Computed values

Q: What does r2SCANh give for trigonal Zn2Ti3O8 (zinc titanium oxide) (P31c)?
A: The electronic permittivity is 4.74, the lowest optical vibration at Γ is 76 cm⁻¹ and the highest vibration at Γ, with the longitudinal shift is 784 cm⁻¹.

Q: What does r2SCAN+rVV10 give for hexagonal LiIO4·3H2O (P63mc)?
A: The net moment is 0.00 μB per atom.

Q: What does DFT-r2SCAN give for Nb2SnB (P63/mmc)?
A: The nearest neighbours (Nb–B) is 2.26 Å and the nearest neighbours (Nb–Sn) is 2.97 Å.

Q: What does HSE06 with spin-orbit coupling where it matters give for tetragonal S4N2 (P42nm)?
A: The mean electron mass is 1.47 electron masses.

Task: estimate the DFT-r2SCAN result for tetragonal Ca2InBiN (calcium indium bismuth nitride) (P4/mmm).
Answer: interband ε2 (0.5 eV) 1.0, interband ε2 (0.75 eV) 3.1, interband ε2 (1 eV) 6.0, interband ε2 (1.25 eV) 13, interband ε2 (1.5 eV) 10 and interband ε2 (2 eV) 23

Task: estimate the DFT-r2SCAN result for InNb(PO4)2(SO4) (Cc).
Answer: theoretical least direct gap 3.20 eV

Q: What does DFT-r2SCAN give for US2O9 (P-1)?
A: The elastic constant (C44) is 15.8 GPa, the elastic constant (C55) is 29.1 GPa, the elastic constant (C66) is 13.4 GPa, the elastic constant (C14) is -6.9 GPa, the elastic constant (C15) is 5.8 GPa and the elastic constant (C16) is -6.0 GPa.

Task: estimate the DFT-r2SCAN result for tetragonal Ni-Ir-Ga-Al compound NiIrGaAl (P4mm).
Answer: states at the Fermi level 0.35 per eV per atom

Q: What does r2SCAN+rVV10 give for a monoclinic BiSe2(100)/cubic InP(110) stack?
A: The shortest distance across is 2.61 Å.

Task: estimate the DFT-r2SCAN result for orthorhombic Y-Ni-Al compound YNiAl3 (Pnma).
Answer: interband ε2 (0.5 eV) 58, interband ε2 (0.75 eV) 41, interband ε2 (1 eV) 29, interband ε2 (1.25 eV) 25, interband ε2 (1.5 eV) 22 and interband ε2 (2 eV) 18

Q: What does DFT-r2SCAN give for tetragonal Rb3Ca2H7 (rubidium calcium hydride) (I4/mmm)?
A: The nearest neighbours (Ca–H) is 2.25 Å and the nearest neighbours (Rb–H) is 2.90 Å.

Task: estimate the DFT-r2SCAN result for Zr15WN16 (P-3m1).
Answer: volume 11.9 Å³ per atom

Q: What does DFT-r2SCAN give for tetragonal TcIrSi3 (technetium iridium silicide) (P-4c2)?
A: The lattice thermal conductivity in its best direction at 300 K by the Boltzmann equation in r2SCAN is 4.99 W/(m K).

Task: estimate the DFT-r2SCAN result for BiScIn2O6 (R3) (at 600 K).
Answer: lattice thermal conductivity (a) 2.4 W/(m K), lattice thermal conductivity (b) 2.4 W/(m K) and lattice thermal conductivity (c) 2.3 W/(m K)

Q: What does r2SCAN+rVV10 give for orthorhombic C2H5Li2NO6S (Pna21)?
A: The elastic constant (C11) is 48.4 GPa, the elastic constant (C12) is 29.5 GPa, the elastic constant (C13) is 27.3 GPa, the elastic constant (C22) is 64.3 GPa, the elastic constant (C23) is 23.2 GPa and the elastic constant (C33) is 57.9 GPa.

Q: What does r2SCAN+rVV10 give for CrHf3Se8 (R-3m)?
A: The volume is 24.6 Å³ per atom.

Task: estimate the DFT-r2SCAN result for MgRu2Sn2 (P4/mbm).
Answer: states at the Fermi level per eV per atom of its element (Ru 4d) 0.62, states at the Fermi level per eV per atom of its element (Sn 5s) 0.012 and states at the Fermi level per eV per atom of its element (Sn 5p) 0.18

Task: estimate the PBEsol+DMFT at 600 K with U = 7.1 eV and a fixed double counting, paramagnetic result for tetragonal Fe4Nb2Hf2Ge3Si4 (I4/mmm) (u: 7.1, double counting: fixed, kelvin: 600).
Answer: paramagnet's gap by DMFT 0.0 eV, mass enhancement by DMFT 1.66, electronic heat capacity coefficient γ by DMFT, per formula unit 50.7 mJ/(mol K²), paramagnet's largest lasting local moment along one axis by DMFT 0.62 μB and largest instantaneous local moment along one axis by DMFT 1.79 μB

Q: What does DFT-r2SCAN give for orthorhombic Sc-Ir-Pt-Ga compound ScIrPtGa (Pmmm)?
A: The energy of formation is -0.93 eV per atom.

Q: What does r2SCAN+rVV10 give for triclinic HgVO3 (mercury vanadium oxide) (P-1)?
A: The volume is 14.0 Å³ per atom.

Q: What does DFT-r2SCAN give for Mg2Ir3Si (Cmmm)?
A: The field gradient Vzz (Mg) is 0.49 ×10²¹ V/m², the field gradient's asymmetry (Mg) is 0.14, the quadrupole coupling size (Mg) is 2.38 MHz, the highest NQR line (Mg) is 0.711 MHz and the field gradient Vzz (Si) is -2.89 ×10²¹ V/m².

Q: What does DFT-PBEsol give for Ta4BC (P4/mbm)?
A: The energy of formation is -0.39 eV per atom.

Task: estimate the DFT-r2SCAN result for orthorhombic TaCu3Te2S2 (Cmm2) (temperature: 600 K).
Answer: lattice thermal conductivity within one 100 nm grain (a) 1.7 W/(m K), lattice thermal conductivity within one 100 nm grain (b) 1.6 W/(m K) and lattice thermal conductivity within one 100 nm grain (c) 1.3 W/(m K)

Task: estimate the r2SCAN+rVV10 result for triclinic C8H22I6N2 (P-1).
Answer: volume 13.4 Å³ per atom
Experiment gives C8H22I6N2 (P-1) a volume of 13.78 Å³/atom (100 K, diffraction).

Q: What does r2SCAN + SOC give for orthorhombic CdGeAsP (I212121) (remark: The undoped crystal's own electrons and holes change the coefficient by 10 μV/K or more up to 10¹⁸ per cm³ at 900 K, and the second set's often at heavier doping and lower temperature too. Those values hang on the gap, and on giving electrons and holes the same relaxation time. r2SCAN usually makes a gap too narrow. HSE06 gives these bands a gap of 1.07 eV)?
A: The undoped carriers of each sign (600 K) is 1.1e+16 per cm³ and the undoped carriers of each sign (900 K) is 2.2e+17 per cm³.

Q: What does DFT-PBEsol give for the Cu(Co) defect (next to 6 Co and 6 Pd) in rhombohedral Co-Pd-Ni compound Co2Pd3Ni2 (R3m) (with 25% copper)?
A: The lattice constant a is 2.623 Å, the lattice constant c is 43.98 Å, the mean distance from the doped site to its 12 nearest neighbours is 2.622 Å and the change in volume per atom is 0.358 %.

Q: What does DFT-r2SCAN give for rhombohedral Sc-Mg-Ir-Cu compound Sc4MgIr2Cu (R-3m)?
A: The elastic constant (C11) is 179 GPa, the elastic constant (C12) is 93.4 GPa, the elastic constant (C13) is 88.0 GPa, the elastic constant (C33) is 179 GPa, the elastic constant (C44) is 30.9 GPa and the elastic constant (C14) is -9.2 GPa.

Q: What does r2SCAN+rVV10 give for B2 RhAl (Pm-3m)?
A: The volume is 13.1 Å³ per atom.

Q: What does DFT-HSE06 give for a (0001)-oriented surface of rhombohedral CaBi2O4 (calcium bismuth oxide) (R-3m) (Bi termination above O, from the bulk band edges)?
A: The surface electron affinity is 1.80 eV.

Q: What does PET-MAD-S 1.6 (machine-learned potential) give for monoclinic Ca-Pd-Au compound Ca3Pd2Au7 (C2/m) (remark: without LO-TO splitting)?
A: The top optical phonon is 204 cm⁻¹.

Q: What does r2SCAN+rVV10 give for tetragonal LaCa4AsTe4 (I4/m)?
A: The density is 4.67 g/cm³, the energy above competing phases is 46 meV/atom and the cohesive energy is 4.48 eV/atom.

Q: What does DFT-r2SCAN give for a (001)-oriented surface of tetragonal La-Co-Sn compound La6Co13Sn (I4/mcm) (a half layer of Sn termination above 2 La)?
A: The moment within spheres of topmost atoms (Co) is 1.87 μB.